Calculated properties

formula & space group & case & theory & result & measured \\
\hline
Ba$_2$Pd$_3$Ge$_5$ & No. 72 & - & a learned potential, quasi-harmonic to first order, at constant pressure, on a structure that the potential relaxed and DFT didn't & heat capacity at constant pressure at 300 K by a learned potential 247 J/(mol K) & - \\
MgPt & No. 187 & - & PET-OMAD-S (machine-learned potential) & frequency of the lowest Γ-point optical mode (negative values denote imaginary frequencies) 171.7 1/cm; direction-averaged CLTE at room temperature 12.45 10⁻⁶/K; linear thermal expansivity normal to the c-axis at room temperature 12.09 10⁻⁶/K; linear expansion coefficient α$_{∥c}$ at room temperature 13.18 10⁻⁶/K; thermodynamic Grüneisen parameter γ$_{th}$ at room temperature 1.788; constant-pressure heat capacity at room temperature 47.18 J/(mol K) & - \\
layered perovskite Sr2MoO4 & I4/mmm & j: 0.26, double counting: following, kelvin: 600 & PBEsol+DMFT at 600 K with J = 0.26 eV, paramagnetic & DMFT gap in the paramagnetic phase 0.0 eV; DMFT mass enhancement 1/Z 1.5; DMFT electronic specific heat coefficient per formula unit 10.8 mJ/(mol K²); largest long-lived local moment along one axis in paramagnetic DMFT 0.5 μ_B; maximum instantaneous local moment along a single axis (DMFT) 1.68 μ_B & Sr2MoO4 (I4/mmm): band gap = 0 eV (a metal, no gap), Sommerfeld coefficient = 11.97 mJ/(mol K²) (below 10 K, by heat-pulse calorimetry, on a polycrystal) \\
antifluorite Li$_2$S & - & - & GGA-PBEsol & direction-averaged CLTE at room temperature 21.61 10⁻⁶/K; thermodynamic Grüneisen parameter γ$_{th}$ at room temperature 1.208; constant-pressure heat capacity at room temperature 63.78 J/(mol K); standard entropy at 298.15 K 58.83 J/(mol K) & standard entropy = 63 J/(mol K) (cubic) \\
HoMgIn & No. 189 & - & a learned potential, quasi-harmonic to first order, at constant pressure, on a structure that the potential relaxed and DFT didn't & heat capacity at constant pressure at 300 K by a learned potential 72.9 J/(mol K) & - \\
RhAl & No. 194 & - & PET-OMAD-S (machine-learned potential) & frequency of the lowest Γ-point optical mode (negative values denote imaginary frequencies) 98.14 1/cm; direction-averaged CLTE at room temperature 9.686 10⁻⁶/K; linear thermal expansivity normal to the c-axis at room temperature 11.81 10⁻⁶/K; linear expansion coefficient α$_{∥c}$ at room temperature 5.434 10⁻⁶/K; thermodynamic Grüneisen parameter γ$_{th}$ at room temperature 1.766; constant-pressure heat capacity at room temperature 45.86 J/(mol K) & - \\
PbBr$_2$ & No. 11 & temperature: 300 & self-consistent phonons (a learned potential corrected by PBEsol, on DFT's structure as the potential relaxed it when warm) & vibrational entropy at room temperature (SCPH, PBEsol-corrected ML potential) 155.4 J/(mol K); lowest dynamically stable temperature from SCPH with a PBEsol-corrected potential 0.0 K & PbBr2 (Pnma): standard entropy = 161.5 J/(mol K) (298.15 K, evaluated compilation) \\
Al$_4$PN$_3$ & No. 215 & - & GGA-PBEsol & direction-averaged CLTE at room temperature 4.215 10⁻⁶/K; thermodynamic Grüneisen parameter γ$_{th}$ at room temperature 0.851; constant-pressure heat capacity at room temperature 140.72 J/(mol K); standard entropy at 298.15 K 110.24 J/(mol K) & - \\
NbCoSn half-Heusler & - & element: Sn & PBEsol, harmonic & ω$_{upper}$/ω$_{lower}$ for the first phonon band gap (PBEsol, 1 if none) 1; E$_{ZPE}$ from PBEsol phonons 36.5 meV atom⁻¹; S$_{vib}$ (298 K, PBEsol) 87.0 J/(mol K); constant-volume heat capacity at 298 K (PBEsol, harmonic approximation) 69.0 J/(mol K); mean vibration frequency ⟨ω⟩ of tin atoms with the PBEsol functional 162 1/cm; PBEsol rms displacement of Sn along one axis at 298 K 0.063 Å & - \\
antifluorite Mg2Ge & Fm-3m & - & GGA-PBE & frequency of the lowest Γ-point optical mode (negative values denote imaginary frequencies) 209.1 1/cm; direction-averaged CLTE at room temperature 16.24 10⁻⁶/K; thermodynamic Grüneisen parameter γ$_{th}$ at room temperature 1.397; constant-pressure heat capacity at room temperature 71.04 J/(mol K); standard entropy at 298.15 K 90.84 J/(mol K) & linear thermal expansion coefficient = 15 10⁻⁶/K (300 K), Grüneisen parameter = 1.46 (polycrystal, 295 K, macroscopic value from thermal expansion and calorimetry), heat capacity = 16.62 cal/(mol K) (298 K), standard entropy = 86.7 J/(mol K) (298 K) \\
L12 AgPt3 & Pm-3m & - & GGA-PBEsol & direction-averaged CLTE at room temperature 9.362 10⁻⁶/K; thermodynamic Grüneisen parameter γ$_{th}$ at room temperature 2.522; constant-pressure heat capacity at room temperature 100.80 J/(mol K); standard entropy at 298.15 K 157.48 J/(mol K) & - \\
B20 CoSi & P213 & at 3 GPa & PET-OMAD-S (machine-learned potential) & frequency of the lowest Γ-point optical mode (negative values denote imaginary frequencies) 194.1 1/cm; direction-averaged CLTE at room temperature 8.285 10⁻⁶/K; thermodynamic Grüneisen parameter γ$_{th}$ at room temperature 1.775; constant-pressure heat capacity at room temperature 42.66 J/(mol K); standard entropy at 298.15 K 40.22 J/(mol K) & CoSi (P213) at ambient pressure: linear thermal expansion coefficient = 11.1 10⁻⁶/K (293 to 1073 K), heat capacity = 44.335 J/(mol K) (298.15 K), standard entropy = 43.1 J/(mol K) \\
MgHg$_2$Te$_3$ & No. 156 & - & GGA-PBEsol & frequency of the lowest Γ-point optical mode (negative values denote imaginary frequencies) 19.03 1/cm; direction-averaged CLTE at room temperature 4.186 10⁻⁶/K; thermodynamic Grüneisen parameter γ$_{th}$ at room temperature 0.423; constant-pressure heat capacity at room temperature 145.26 J/(mol K); standard entropy at 298.15 K 291.60 J/(mol K) & - \\
YScP$_2$O$_8$ & No. 119 & - & GGA-PBEsol & one-third of the trace of the high-frequency dielectric tensor 3.605; direction-averaged CLTE at room temperature 5.307 10⁻⁶/K; linear thermal expansivity normal to the c-axis at room temperature 4.958 10⁻⁶/K; linear expansion coefficient α$_{∥c}$ at room temperature 6.005 10⁻⁶/K; thermodynamic Grüneisen parameter γ$_{th}$ at room temperature 0.957; constant-pressure heat capacity at room temperature 200.0 J/(mol K) & - \\
Ca2BN2Cl & R-3m & - & PBEsol, harmonic, at constant volume & constant-volume heat capacity at 298 K (PBEsol, harmonic approximation) 114.6 J/(mol K) & - \\
B1 RbBr & - & under 4.5 GPa & GGA-PBEsol & constant-pressure heat capacity at room temperature 49.58 J/(mol K); standard entropy at 298.15 K 94.94 J/(mol K) & RbBr (Fm-3m) at ambient pressure: heat capacity = 12.7 cal/(mol K) (298 K), standard entropy = 25.88 cal/(mol K) (298 K) \\
Ba$_3$SrF$_8$ & No. 221 & - & PET-OMAD-S (machine-learned potential) & direction-averaged CLTE at room temperature 21.30 10⁻⁶/K; thermodynamic Grüneisen parameter γ$_{th}$ at room temperature 1.835; constant-pressure heat capacity at room temperature 288.5 J/(mol K); standard entropy at 298.15 K 380.9 J/(mol K) & - \\
LiBeAs & No. 129 & - & r2SCAN, harmonic, at constant volume & molar heat capacity at constant volume at 298 K (harmonic, r²SCAN) 63.3 J/(mol K) & - \\
NaLaO2 & R-3m & element: Na & r2SCAN, harmonic & band-edge frequency ratio f$_{upper}$/f$_{lower}$ of the first phononic bandgap calculated with r2SCAN (1 if no gap exists) 1; r2SCAN ZPE 42.0 meV atom⁻¹; vib. entropy (298 K, r2SCAN) 113.2 J/(mol K); mean vibration frequency of sodium atoms with the r²SCAN meta-GGA 149 1/cm; mean force constant of Na (r2SCAN) 35 N/m; RMS displacement of Na along one axis at 0 K (r2SCAN) 0.0768 Å & - \\
LuYH$_3$ & No. 227 & - & PBEsol, quasi-harmonic to first order, at constant pressure & C$_p$ at room temperature (PBEsol) 64.0 J/(mol K) & - \\
tetragonal silver copper tantalum telluride Ag2CuTaTe4 & P-42m & - & self-consistent phonons (a learned potential corrected by PBEsol, on DFT's structure as the potential relaxed it when warm) & lowest dynamically stable temperature from SCPH with a PBEsol-corrected potential 0.0 K; static ω$_{min}$ of the cell-doubling modes (SCPH, 300 K, PBEsol-corrected potential) 15 1/cm; lowest static ω$_{opt}$(Γ) (SCPH, 300 K, PBEsol-corrected potential) 38 1/cm; minimum static SCPH frequency in the superlattice at room temperature with a PBEsol-corrected potential 15 1/cm; vibrational entropy at room temperature (SCPH, PBEsol-corrected ML potential) 345.6 J/(mol K); SCPH phonon free energy at room temperature using a machine-learned potential corrected to PBEsol -53.6 meV atom⁻¹ & - \\
TiN & - & - & PBEsol with the coupling to phonons & electronic heat capacity coefficient γ$_{el}$ 3.14 mJ/(mol K²) & Sommerfeld coefficient = 3.3 mJ/(mol K²) (B1, low-temperature specific heat) \\
CsRaBiThO6 & F-43m & - & r2SCAN, harmonic, at constant volume & molar heat capacity at constant volume at 298 K (harmonic, r²SCAN) 216 J/(mol K) & - \\
KCl & - & - & GGA-PBE & direction-averaged CLTE at room temperature 41.10 10⁻⁶/K; thermodynamic Grüneisen parameter γ$_{th}$ at room temperature 1.622; constant-pressure heat capacity at room temperature 51.64 J/(mol K); standard entropy at 298.15 K 85.76 J/(mol K) & linear thermal expansion coefficient = 36.6 10⁻⁶/K (300 K), Grüneisen parameter = 1.6 (298 K, thermal expansion), heat capacity = 51.3 J/(mol K) (298.15 K, evaluated compilation), standard entropy = 82.6 J/(mol K) (298.15 K, evaluated compilation) \\